With r2SCAN + SOC, we obtain for cubic As1 Li1 Mg1 (F$\bar{4}$3m) a S$_{undoped}$(900 K) of -437 uV/K.

Calculations on Cd substituting for Zn in LaAuZnAs2 (P3m1) (1 in 9) with PBEsol yield an electronic DOS in a window of about ±0.4 eV centered on the Fermi energy of 0.111 states/eV per atom.

Calculations on orthorhombic Ba1 Cu2 Ga5 (Immm) with r2SCAN yield a per-atom electron population of the occupied Ga(4p) states of 2.3 and a band center ε_4p − E$_F$ of occupied Ga states of -3.50 eV.

With r2SCAN+rVV10, we obtain for monoclinic Se3 Ta1 (P2$_1$/m) a resistivity × MFP, worst axis of 169 ×10⁻¹⁶ Ω m².

With r2SCAN+U, we obtain for orthorhombic Al1 F6 Fr1 Ni1 (Imma) (for T = 600 K) a lattice thermal conductivity along the a axis within a single 100 nm grain of 1.7 W m-1 K-1, an intragranular κ$_{lat}$ along the b axis (grain size 100 nm) of 1.1 W m-1 K-1 and a lattice thermal conductivity along the c axis within a single 100 nm grain of 1.0 W m-1 K-1.

Calculations on orthorhombic Ca1 N1 O2 Ta1 (Pmc2$_1$) (for T = 600 K) with r2SCAN yield a wavenumber below which vibrational modes carry 50% of the heat current of 71 cm⁻¹ and a wavenumber below which vibrational modes carry 90% of the heat current of 620 cm⁻¹.

Calculations on orthorhombic Cs1 Ho1 Te3 Zn1 (Cmcm) (for T = 300 K) with r2SCAN+rVV10 yield a median heat-carrier MFP of 16 nm, a median group velocity of heat-carrying phonons of 1.3 km s⁻¹ and a median relaxation time of heat-carrying phonons of 12 ps.

Calculations on orthorhombic Ba1 La1 N1 O1 (Pca2$_1$) with r2SCAN yield a phonon free energy at 50 K of 38 meV atom⁻¹, a phonon free energy at 100 K of 34 meV atom⁻¹, a phonon free energy at 200 K of 16 meV atom⁻¹, a phonon free energy at 298 K of -13 meV atom⁻¹, a phonon free energy at 600 K of -141 meV atom⁻¹ and a phonon free energy at 1000 K of -369 meV atom⁻¹.

Calculations on Y4Ir2Pd (R-3m) with r2SCAN yield an elastic stiffness constant C$_{11}$ of 152 GPa, an elastic stiffness constant C$_{12}$ of 73.9 GPa, an elastic stiffness constant C$_{13}$ of 81.5 GPa, an elastic stiffness constant C$_{33}$ of 137 GPa, an elastic stiffness constant C$_{44}$ of 52.3 GPa and an elastic stiffness constant C$_{14}$ of 16.4 GPa.

With r2SCAN+rVV10, we obtain for orthorhombic Bi1 In3 Te4 (Immm) a color coordinate L* of 79, a CIELAB a* (+ red, − green) of 1, a CIE 1976 b* coordinate of -6 and a CIELAB chroma C* of 6.

Calculations on F-43m LiZnN(100) on F-43m BeS(100), fit 2 with r2SCAN+rVV10 with HSE06 band edges yield a VBO (LiZnN − BeS) of 1.49 eV and a CBO (LiZnN − BeS) of -0.691 eV.

Calculations on ferroelectric RbH$_2$PO$_4$ with r2SCAN yield an electron effective mass along b of 0.49 m0, an effective mass of electrons along the crystallographic a axis of 0.49 m0 and an electron m* (∥ c) of 0.54 m0.

Calculations on monoclinic Mn1 Ni1 Pd6 S8 (P2/m) (uniaxial strain ∥ [100]: +0.5%) with PBEsol yield a cell volume per atom of 16.6 Å³ per atom.

Calculations on orthorhombic Pd1 Sr1 Zn4 (Pmma) with r2SCAN yield a nearest-neighbour Pd–Zn distance of 2.44 angstrom, a shortest Zn–Zn distance of 2.73 angstrom and a nearest-neighbour Sr–Pd distance of 2.97 angstrom.

With r2SCAN shifted to the HSE06 gap + SOC, we obtain for orthorhombic Bi1 N1 O4 (Aem2) a refractive index at 589 nm for light polarized along a of 2.15, a refractive index along the b axis at 589 nm of 2.24 and a refractive index at 589 nm for light polarized along c of 2.08.

Calculations on monoclinic Mo2 V4 W5 (C2/m) with r2SCAN yield an elastic stiffness constant C$_{11}$ of 390 GPa, an elastic stiffness constant C$_{12}$ of 189 GPa, an elastic stiffness constant C$_{13}$ of 221 GPa, an elastic stiffness constant C$_{22}$ of 393 GPa, an elastic stiffness constant C$_{23}$ of 213 GPa and an elastic stiffness constant C$_{33}$ of 375 GPa.

Calculations on the (01$\bar{1}$4) surface of trigonal Au1 La6 Te5 (P$\bar{3}$m1) with r2SCAN yield an adsorption energy of the undissociated H$_2$ molecule with the r²SCAN meta-GGA of -0.13 eV.

With r2SCAN+rVV10, we obtain for monoclinic C$_7$H$_9$AuCl$_2$N (C2/m) an electron m* (∥ c) of 0.53 m0.

Calculations on triclinic P1 S4 Sc1 (P$\bar{1}$) with r2SCAN+rVV10 yield a mean Sc on-site force constant of 131 N/m, a mean P on-site force constant of 379 N/m and a mean S on-site force constant of 159 N/m.

With r2SCAN, we obtain for tetragonal Ni5 Pt1 Sn2 (I4/mmm) a shear modulus G of 86.7 GPa, a Young's modulus E of 226 GPa, a ν of 0.30, a density of 11.3 g/cm³, a K of 192 GPa and a universal anisotropy index (5G_V/G$_R$ + K$_V$/K$_R$ − 6) of 0.26.

With optB86b-vdW, we obtain for tetragonal Cd4 Mg1 S5 (I$\bar{4}$m2) a m$_h$* (harmonic average over directions) of 0.388 m0.

With r2SCAN+rVV10, we obtain for trigonal Se1 Te1 W1 (P$\bar{3}$m1) (for T = 300 K) a percentage ratio of third-order to harmonic forces under classical thermal sampling of 13, a Γ$_{4ph}$ as a percentage of Γ$_{total}$ for heat-carrying phonons of 3 and a percentage contribution of tunneling to thermal conductivity of 0.00.

With r2SCAN, we obtain for tetragonal Al1 As1 Ni1 Pd4 (P4/mmm) a color coordinate L* of 83, a CIELAB a* (+ red, − green) of -1, a CIE 1976 b* coordinate of 7 and a CIELAB chroma C* of 8.

With PBEsol, we obtain for monoclinic Cu2 In2 S1 Se3 (C2) an E$_{form}$ of -0.43 eV atom⁻¹.

With r2SCAN, we obtain for orthorhombic Mg5 Pt1 (Pmma) a free-carrier plasma energy without interband screening of 5.76 eV, a minimum Drude plasma frequency over polarization directions of 5.21 eV, a lowest volume plasmon energy E$_p$ of 10.10 eV, a −ε$_1$/ε$_2$ at 633 nm of 2.2, a solar absorptance α$_s$ (opaque) of 17 % and a daylight transmittance of a 10 nm film of 32 %.

With PBEsol, we obtain for trigonal As4 Li2 Mg2 Sr3 (P$\bar{3}$m1) a cell volume per atom of 23.8 Å³ per atom.

Calculations on MoTeSe (R3m) (at 300 K) with r2SCAN+rVV10 yield a lattice thermal conductivity along the a axis of 32 W m-1 K-1, a lattice thermal conductivity along the b axis of 32 W m-1 K-1 and a c-axis lattice thermal conductivity of 2.3 W m-1 K-1.

With r2SCAN+rVV10, we obtain for orthorhombic Co1 Ga1 Sb3 Sn2 (Pmn2$_1$) an E$_{form}$ of -0.03 eV atom⁻¹.

With r2SCAN+D3(BJ), we obtain for monoclinic Li1 Nb13 O33 (C2/m) (applied [100]–[010] shear of +0.75%) a σ$_{shear}$ of 0.119 GPa.

When unstrained LaFeO3 (Pnma) is measured, the volume is 12.11 Å³/atom (diffraction). Calculations on LaFeO3 (Imma) (-0.8% biaxial strain in the (001) plane) with r2SCAN yield a cell volume per atom of 12.1 Å³ per atom.

Calculations on monoclinic Rb1 Sb1 Tl1 (C2/m) with HSE06 yield a computed band gap E$_g$ of 0.00 eV.

Calculations on hexagonal As1 Ca1 Cu1 (P6$_3$/mmc) with r2SCAN + SOC (remark: The undoped crystal's own electrons and holes change the coefficient by 10 μV/K or more up to 10¹⁹ per cm³ at 300 K, up to 10¹⁹ at 600 K and up to 10²⁰ at 900 K, and the second set's often at heavier doping and lower temperature too. Those values hang on the gap, and on giving electrons and holes the same relaxation time. r2SCAN usually makes a gap too narrow. HSE06 gives these bands a gap of 0.48 eV) yield a S$_{undoped}$(300 K) of 71 uV/K, a S$_{undoped}$(600 K) of 56 uV/K and a S$_{undoped}$(900 K) of 47 uV/K.